First-principles data

Compound & Symmetry & System & Method & Remark & Result & lab value \\
\hline
B2 IrAl & Pm-3m & - & optB86b-vdW & doubtful & electronic density of states near the Fermi level (within about 0.2 eV) 0.251 states/eV per atom; average Fermi velocity 3.823 10⁵ m/s & - \\
Ti$_2$MoHfN$_4$ & P4mm & - & DFT (PBE) & - & electronic density of states near the Fermi level (within about 0.2 eV) 0.500 states/eV per atom & - \\
ordered Sn$_{0.5}$Ge$_{0.5}$ & F-43m & biaxially strained by +0.8% in the (001) plane & RPBE & - & electronic density of states near the Fermi level (within about 0.2 eV) 0.028 states/eV per atom & - \\
InTi$_2$ & I4/mmm & - & DFT (PBEsol) & - & electronic density of states near the Fermi level (within about 0.2 eV) 1.134 states/eV per atom; average Fermi velocity 2.578 10⁵ m/s; directionally averaged bare plasma frequency 3.990 eV; Drude plasma frequency for light polarized in the basal plane 4.171 eV; orientation-averaged ρλ product 10.19 10⁻¹⁶ Ω m²; basal-plane ρλ 8.951 10⁻¹⁶ Ω m² & - \\
face-centered cubic Ti & - & biaxially strained by -0.8% in the (111) plane & r2SCAN meta-GGA & - & electronic density of states near the Fermi level (within about 0.2 eV) 1.551 states/eV per atom; average Fermi velocity 3.524 10⁵ m/s; directionally averaged bare plasma frequency 5.720 eV; Drude plasma frequency for light polarized in the basal plane 5.702 eV; c-axis Drude plasma frequency 5.757 eV; orientation-averaged ρλ product 5.832 10⁻¹⁶ Ω m² & unstrained Ti (P63/mmc): plasma energy 2.52 eV (Drude fit by eye to infrared optical constants) \\
body-centered cubic V & - & - & DFT (PBE) & - & electronic density of states near the Fermi level (within about 0.2 eV) 1.794 states/eV per atom; average Fermi velocity 3.894 10⁵ m/s; directionally averaged bare plasma frequency 8.084 eV; orientation-averaged ρλ product 3.485 10⁻¹⁶ Ω m² & plasma energy 5.16 eV (Drude fit by eye to infrared optical constants) \\
In$_2$Au & Fm-3m & -0.5% uniaxial strain parallel to [001] & PBE+D3(BJ) & - & electronic density of states near the Fermi level (within about 0.2 eV) 0.347 states/eV per atom; average Fermi velocity 11.45 10⁵ m/s; E$_{strain}$ 0.054 meV/atom; stress along the uniaxial loading direction (positive for tension) -0.199 GPa & - \\